Computed values

La$_{3}$GaCrS$_{7}$ [P6$_{3}$] | r²SCAN | shortest Ga–S bond length: 2.23 angstrom | shortest Cr–S bond length: 2.54 angstrom | shortest La–S bond length: 2.88 angstrom
K$_{2}$BaSrI$_{6}$ [R3], under biaxial strain of -1.5% in the (0001) plane, other dimensions fixed | r²SCAN (remark: without LO-TO splitting) | highest-frequency Γ mode without LO–TO splitting: 124 cm⁻¹
Ca$_{3}$GaO [Pm$\bar{3}$m], -1.6% isotropic strain within the (001) plane | HSE06 | min. optical phonon freq. at Γ (imag. as negative): 114.4 cm⁻¹
Zn$_{2}$BeIn$_{4}$Te$_{9}$(112) surface [C2] | r2SCAN+rVV10 (remark: may be polar) | surface energy γ: 0.54 J/m2
Sc$_{6}$Ge$_{2}$N [Fm$\bar{3}$m] | SCAN | mean density of states in a window of roughly ±0.4 eV centred on E$_{F}$: 0.987 states/eV per atom
Hf$_{4}$PdCuP$_{2}$ [Pm] | r²SCAN | (ρλ)_max (worst transport axis): 42.5 ×10⁻¹⁶ Ω m²
La3AsP2 [I4/mmm] | r2SCAN+rVV10 | formation enthalpy: -1.82 eV/atom
HfSn$_{5}$N$_{8}$ [R$\bar{3}$m] | PET-OMat-S (machine-learned potential) | min. optical phonon freq. at Γ (imag. as negative): 81.91 cm⁻¹
Mg$_{2}$SiO$_{4}$ [Cmc2$_{1}$], at 5 GPa | N12 | mean high-frequency relative permittivity: 3.104 | directionally averaged long-wavelength refractive index: 1.762; vs lab value: Mg2SiO4 (forsterite) at ambient pressure: refractive index = 1.67 (at 589 nm, single value for birefringent crystal)
CaRuO4 [I41/amd] | r²SCAN | antiferromagnetic-to-paramagnetic transition temperature: 40 K | mean-field ordering temperature: 78 K | Weiss constant θ: -89 K
CrNbO$_{4}$(010) surface [C2/m], CrNbO$_{4}$ termination above CrNbO$_{4}$, from the bulk band edges | r2SCAN+U | surface EA: 3.47 eV
Ti$_{4}$MoSe$_{4}$ [I4/m] | r²SCAN | imaginary part of the interband dielectric function at 0.5 eV: 56 | imaginary part of the interband dielectric function at 0.75 eV: 38 | imaginary part of the interband dielectric function at 1 eV: 31 | imaginary part of the interband dielectric function at 1.25 eV: 25 | imaginary part of the interband dielectric function at 1.5 eV: 22 | imaginary part of the interband dielectric function at 2 eV: 19
Ca$_{2}$ZnAsN [P2$_{1}$/m] | r²SCAN | formation enthalpy: -1.05 eV/atom
Sr$_{2}$Cu$_{2}$In [Immm] | r²SCAN | spectral width of the indefinite-permittivity range: 0.00 eV | interband ε$_{2}$ averaged over 800–2500 nm: 43
C14 CaMg$_{2}$ | LDA | V/N: 26.4 Å³ per atom; vs lab value: volume = 28.74 Å³/atom (293 K, diffraction)
RbB4N4 [P-6m2] | r²SCAN | V/N: 19.9 Å³ per atom
CdCl2 on HfS2 | r2SCAN+rVV10 | adhesion energy: 10.9 meV Å⁻² | interlayer distance d: 3.33 angstrom | interfacial dipole: -0.0617 eV
CsKScBiSe$_{4}$ [P2/m] | GGA-PBEsol | min. optical phonon freq. at Γ (imag. as negative): 43.00 cm⁻¹ | mean high-frequency relative permittivity: 7.918 | directionally averaged long-wavelength refractive index: 2.814
SrIr2Al9 [I41/amd] | r²SCAN | elastic modulus c$_{11}$: 211 GPa | elastic modulus c$_{12}$: 69.4 GPa | elastic modulus c$_{13}$: 71.6 GPa | elastic modulus c$_{33}$: 178 GPa | elastic modulus c$_{44}$: 46.4 GPa | elastic modulus c$_{66}$: 64.7 GPa
ScZn2SbS5O [P1] | MACE-MPA-0 (machine-learned potential) | modulus of rigidity (Hill average): 25.14 GPa | isotropic Young's modulus in the Voigt–Reuss–Hill (VRH) scheme: 67.72 GPa | highest Γ-point phonon frequency of the simulation cell: 553.3 cm⁻¹ | excess enthalpy over a mechanical mixture of R3 ScZn$_{2}$SbO$_{6}$ and R3 ScZn$_{2}$SbS$_{6}$: 19.00 meV per atom | Poisson's ratio (Voigt–Reuss–Hill average): 0.347 | v$_{L}$ (polycrystal): 5.111 km s⁻¹
C$_{6}$H$_{18}$F$_{4}$O$_{2}$P$_{2}$Si [P2$_{1}$/c] | r2SCAN+rVV10 | energy separation ΔE to the next valence band: 0.00 eV
Y2Sc4SiS5 [Cmmm] | r2SCAN, for the best-conducting or the mean polarisation (remark: above a zero of ε1 at 1.86 eV that is too damped to count) | lowest plasmon resonance energy (max-conductivity or avg. polarization): 11.80 eV
MgZn$_{2}$BeO$_{4}$ [I$\bar{4}$2m], electrons | HSE06 with spin–orbit coupling | thermoelectric power at room temperature and a carrier density of 1e+18 cm⁻³: -355 μV K⁻¹ | thermoelectric power at room temperature and a carrier density of 1e+19 cm⁻³: -170 μV K⁻¹ | thermoelectric power at room temperature and a carrier density of 1e+20 cm⁻³: -48 μV K⁻¹
NaSbO$_{3}$/PbZr$_{0.25}$Ge$_{0.75}$O$_{3}$ heterojunction, strained to PbZr$_{0.25}$Ge$_{0.75}$O$_{3}$ (001) | a dielectric-dependent hybrid with spin–orbit coupling | valence-band edge of NaSbO$_{3}$ above that of PbZr$_{0.25}$Ge$_{0.75}$O$_{3}$: -1.415 eV | calculated band gap E$_{g}$ of NaSbO$_{3}$: 3.252 eV | calculated band gap E$_{g}$ of PbZr$_{0.25}$Ge$_{0.75}$O$_{3}$: 3.245 eV